Simulation summary

r2SCAN with spin–orbit coupling predicts that p-type carriers in LaSc$_{3}$S$_{6}$ (space group P2$_{1}$/m, No. 11) (remark: The undoped crystal's own electrons and holes change the coefficient by 10 μV/K or more up to 10¹⁸ per cm³ at 900 K, and the second set's often at heavier doping and lower temperature too. Those values hang on the gap, and on giving electrons and holes the same relaxation time. r2SCAN usually makes a gap too narrow. HSE06 gives these bands a gap of 1.45 eV) has a 900 K Seebeck coefficient when doped to 1e+18 carriers per cubic centimeter of 532 μV K⁻¹, a 900 K Seebeck coefficient when doped to 1e+19 carriers per cubic centimeter of 388 μV K⁻¹, a 900 K Seebeck coefficient when doped to 1e+20 carriers per cubic centimeter of 198 μV K⁻¹ and a 900 K Seebeck coefficient when doped to 1e+21 carriers per cubic centimeter of 54 μV K⁻¹.
HSE03 predicts that ErNiAl (space group P$\bar{6}$2m, No. 189) has a DOS within ~0.2 eV of E$_{F}$ of 0.625 states/eV per atom, a DOS spin polarization near E$_{F}$ of 1.87 % and a largest local magnetic moment (spin contribution) of 3.036 μ_B.
r2SCAN+U gives CaMnGe2O7 (space group C2) a shear modulus μ of 61.9 GPa, an E of 160 GPa, a Poisson coefficient of 0.29, a calculated density of 4.51 g cm⁻³, a bulk modulus (K) of 119 GPa and an elastic anisotropy index Aᵁ of 0.94.
r2SCAN predicts that amorphous iron-nickel-boron (84 at.% Fe, 6 at.% Ni and 10 at.% B) (remark: a learned potential made the glass) has a harmonic specific heat at 500 K of 0.463 J/g·K and a harmonic specific heat at 600 K of 0.469 J/g·K.
r2SCAN predicts that BaPdSn$_{2}$ (space group R$\bar{3}$m, No. 166) (remark: metallic, and in good metals electrons carry most of the heat) has an electronic thermal conductivity from the Wiedemann–Franz law at room temperature of 31 W/mK, a K/G of 2.02, a longitudinal sound velocity of 3.62 km/s, a transverse wave speed c$_{T}$ of 1.97 km/s, a mean sound velocity v$_{m}$ of 2.20 km/s, a Debye characteristic temperature of 214 K and a κ$_{ph}$,min of 0.45 W/mK.
r2SCAN+rVV10 predicts that K2Pa2PuSe6 (space group C2/m) has a cell volume per atom of 32.4 Å³ per atom.
r2SCAN gives the (10-14) surface of CaLa2ZrO6 (space group R-3) (ending in 2 O over LaO) a surface energy σ of 0.97 J/m^2.
r2SCAN+rVV10 predicts that GeB4Se4 (space group I-4) has a magnetic moment per atom of 0.00 Bohr magnetons per atom.
r2SCAN predicts that ZrNbAl4 (space group F-43m) has a plasma frequency of 3.97 eV, a r.m.s. Fermi speed of 5.57 ×10⁵ m/s and a product of electrical resistivity ρ and carrier mean free path λ of 17.8 ×10⁻¹⁶ Ω m².
G0W0+BSE predicts that ordered Sc$_{0.5}$Al$_{0.5}$N (space group P3m1, No. 156) has an E$_{B}$ of the lowest-lying direct exciton of 0.390 eV and a BSE refractive index at 589 nm of 2.371.
PBEsol+D3 gives cadmium germanium phosphide chalcopyrite a cell volume per atom of 21.7 Å³ per atom. In the lab, it shows a volume of 22.15 Å³/atom (diffraction).
r2SCAN+rVV10 with HSE06 band edges predicts that a N-on-Te substitution in Sb$_{2}$TeSe$_{2}$ (space group R3m, No. 160) has a transition level ε(0/-1) measured from the VBM of 0.00 eV and a transition level ε(0/-1) measured down from the CBM of 0.64 eV.
r2SCAN gives Sr$_{4}$Ca$_{3}$Zn$_{2}$ (space group C2/m, No. 12) a cell volume per atom of 41.8 Å³ per atom.
r2SCAN gives MgPdTe (space group F$\bar{4}$3m, No. 216) an ε$_{2}$ at 3 eV excluding the intraband (Drude) term of 7.8 and an ε$_{2}$ at 5 eV excluding the intraband (Drude) term of 9.2.
r2SCAN+rVV10 gives CsAc$_{2}$AgS$_{4}$ (space group Cmcm, No. 63) a calculated minimum direct band gap with spin-orbit coupling of 2.03 eV.
r2SCAN+U predicts that Li4Co2OF7 (space group Pc) has a saturation magnetic polarisation J$_{s}$ of 0.081 T.
r2SCAN+rVV10 gives amorphous germanium-selenium (8 at.% Ge and 92 at.% Se) (remark: a learned potential made the glass; this method failed its lab check; its conductivities tend to be low) an Allen-Feldman thermal conductivity at room temperature of 0.130 W/mK and a coefficient of thermal diffusivity at room temperature of 0.103 mm²/s.
r2SCAN+rVV10 with HSE06 band edges gives Hf$_{2}$Te (100) [C2/m] deposited on Y$_{2}$Ti$_{2}$O$_{7}$ (110) [Fd$\bar{3}$m] (remark: this method failed a lab check: a barrier's change between two metals on one substrate) a Φ$_{Bn}$ of 0.52 eV and a Φ$_{Bp}$ of 3.98 eV.
r2SCAN predicts that KTlCa$_{2}$F$_{8}$ (space group Pmmm, No. 47) has an E above hull of 50 meV atom⁻¹, a cohesion energy of 4.46 eV/atom, a calculated density of 4.59 g cm⁻³ and a DFT+SOC formation energy of -3.269 eV/atom.
HSE06 with spin–orbit coupling gives ordered WSe$_{0.5}$S$_{1.5}$ (space group P$\bar{6}$m2, No. 187) an undoped thermopower at 600 K with ∇T along a of -278 μV K⁻¹ and an undoped thermopower at 900 K with ∇T along a of -220 μV K⁻¹.
r2SCAN gives SrSn (space group Cmcm, No. 63) a product of resistivity and electron mean free path along the least favourable axis of 73.6 ×10⁻¹⁶ Ω m².
r2SCAN predicts that Ti$_{2}$Pt$_{3}$Cu$_{2}$ (space group C2/m, No. 12) has an ε$_{2}$ at 3 eV excluding the intraband (Drude) term of 23 and an ε$_{2}$ at 5 eV excluding the intraband (Drude) term of 9.1.
r2SCAN gives an As-on-Te substitution (site 2 of 2) in Ge$_{6}$SSe$_{3}$Te$_{2}$ (space group P1, No. 1) (1-in-8 replacement) (remark: doubtful: it relaxed to a cell whose proportions differ from the given one's by over 8%) a substitution energy E$_{sub}$ of 0.37 eV.
r2SCAN with spin–orbit coupling predicts that electrons in CuNb13O33 (space group C2/m) (remark: The undoped crystal's own electrons and holes change the coefficient by 10 μV/K or more up to 10¹⁸ per cm³ at 900 K, and the second set's often at heavier doping and lower temperature too. Those values hang on the gap, and on giving electrons and holes the same relaxation time. r2SCAN usually makes a gap too narrow. HSE06 gives these bands a gap of 1.95 eV) has a 600 K Seebeck coefficient when doped to 1e+18 carriers per cubic centimeter of -573 μV K⁻¹, a 600 K Seebeck coefficient when doped to 1e+19 carriers per cubic centimeter of -375 μV K⁻¹, a 600 K Seebeck coefficient when doped to 1e+20 carriers per cubic centimeter of -177 μV K⁻¹ and a 600 K Seebeck coefficient when doped to 1e+21 carriers per cubic centimeter of -50 μV K⁻¹.
r2SCAN gives Ca$_{2}$GaSn$_{2}$ (space group C2/m, No. 12) a plasma frequency of 2.33 eV, a r.m.s. Fermi speed of 3.97 ×10⁵ m/s, a product of electrical resistivity ρ and carrier mean free path λ of 38.3 ×10⁻¹⁶ Ω m², a smallest intraband plasma frequency of 2.27 eV, a highest plasma frequency ω$_{p}$ in any direction of 2.38 eV and a product of bulk resistivity and mean free path (ρ$_{0λ}$) along the optimal axis of 37.0 ×10⁻¹⁶ Ω m².
r2SCAN with HSE06 band edges gives a Te-on-Sb substitution in orthorhombic zinc monoantimonide (space group Pbca, No. 61) (at the chemical potential limit most favorable to the defect) an E$_{form}$ at the VBM (q = +1) of 0.88 eV and an E$_{form}$ at the VBM (q = -1) of 1.51 eV.
PBEsol predicts that CaAg$_{2}$Se$_{2}$ (space group P$\bar{3}$m1, No. 164) has a minimum optical phonon frequency ω$_{min}$ at the Γ point (imaginary modes negative) of 64.84 cm^-1.
r2SCAN predicts that ZnCrN$_{2}$ (space group I$\bar{4}$2d, No. 122) has a volume scaling exponent of the magnetic moment of 0.46 and a bulk modulus (K) of 185 GPa.
r2SCAN gives K$_{3}$AlO$_{3}$ (space group C2/m, No. 12) a cell volume per atom of 17.1 Å³ per atom.
r2SCAN+rVV10 predicts that an arsenene/MoSi$_{2}$N$_{4}$ heterobilayer has a binding energy E$_{b}$ of 15.19 meV Å⁻², an interlayer distance of 3.52 Å and an interface dipole (ID) of 0.166 eV.
r2SCAN gives Li3LaBi2S6 (space group C2/m) a V$_{zz}$(La) of 1.64 ×10²¹ V/m², a La quadrupolar asymmetry parameter η$_{Q}$ of 0.00, a magnitude of C$_{Q}$(La) of 8.18 MHz, a highest-frequency La NQR line of 1.75 MHz, a V$_{zz}$(Bi) of 2.12 ×10²¹ V/m² and a Bi quadrupolar asymmetry parameter η$_{Q}$ of 0.41.
HSE06 with r2SCAN's spin-orbit shift gives a LaOCl/BiClTe heterobilayer a calculated bandgap of LaOCl of 5.90 eV.